First-principles data

compound, symmetry, system, method, remark, result
Mg4Pd15Zn, P4/mmm, -, r2SCAN meta-GGA, -, "electrons per atom (filled shells, Pd 4d) 9.5; band centre from the Fermi level (filled shells, Pd 4d) -2.59 eV; electrons per atom (filled shells, Zn 3d) 10; band centre from the Fermi level (filled shells, Zn 3d) -7.00 eV"
AlAsO3, R-3, "scheme: MBD-FI, parts: layers", HSE06+TS, -, exfoliation energy in HSE06+TS 20.5 meV/Å²
(10-1)-oriented CaMn2Bi2 surface, P21/m, "Bi termination above Mn, from the bulk band edges", HSE06 hybrid DFT, -, surface ionization energy 3.8 eV
4H-ZnS, P63mc, -, "PBEsol, with the gap widened to HSE06's", -, electronic permittivity with the gap widened to HSE06's 5.2; static permittivity with the gap widened to HSE06's 8.4
Sc3SiC, Pm-3m, -, r2SCAN meta-GGA, -, field gradient Vzz (Sc) -12.4 ×10²¹ V/m²; field gradient's asymmetry (Sc) 0.00; quadrupole coupling size (Sc) 66.0 MHz; highest NQR line (Sc) 14.1 MHz; field gradient Vzz (Si) 0.00 ×10²¹ V/m²; field gradient Vzz (C) 0.00 ×10²¹ V/m²
Ag(111) (Fm-3m) grown on InAs(111)A (F-43m), -, -, r2SCAN+rVV10, -, shortest distance across 2.84 Å; interface dipole 0.55 eV
zinc-blende GaP, F-43m, Cd_Ga-O_P complex, HSE06 hybrid DFT, -, transition level above valence band (0/-2) 1.88 eV; transition level below conduction band (0/-2) 0.35 eV
VPt2Al4, R-3m, -, r2SCAN meta-GGA, -, states at Fermi level with spin-orbit coupling 0.36 per eV per atom; cohesive energy with spin-orbit coupling 5.10 eV/atom
MgTiRhPd, F-43m, -, r2SCAN meta-GGA, -, mean Bader basin volume (Mg) 5.1 Å³; mean Bader basin volume (Ti) 9.9 Å³; mean Bader basin volume (Rh) 23.2 Å³; mean Bader basin volume (Pd) 21.9 Å³
SrLu2O4, Pnma, -, "an estimate of Ce³⁺'s light (PBEsol ΔSCF and a learned potential's force constants, scaled to measurement)", -, estimated energy of Ce³⁺'s 5d-4f emission 2.40 eV
Ba4Rh6O19, I23, -, r2SCAN meta-GGA, -, density 5.97 g/cm³; energy above competing phases 27 meV/atom; cohesive energy 4.73 eV/atom; states at Fermi level 0.48 per eV per atom
HfMn2Pt9, P4/mmm, -, r2SCAN meta-GGA, -, net magnetic moment 0.8 μB per atom
Ti0.3333O0.6667 glass, -, "As_Ti, mean over sites", HSE06 hybrid DFT, this method failed its lab check; a learned potential made the glass, effective correlation energy U (charge 0) -1.29 eV
PdGaSn, F-43m, -, r2SCAN meta-GGA, -, states at Fermi level with spin-orbit coupling 0.32 per eV per atom
CuInTe2(110) (I-42d) grown on RbPrSe2(10-14) (R-3m), -, -, r2SCAN+rVV10, -, work of separation 0.44 J/m²; shortest distance across 2.46 Å; interface dipole 1.27 eV
GdSiTe3, R-3, -, r2SCAN+rVV10, -, hole mass (in the ab plane) 2.8 m_e; hole mass (along c) 0.73 m_e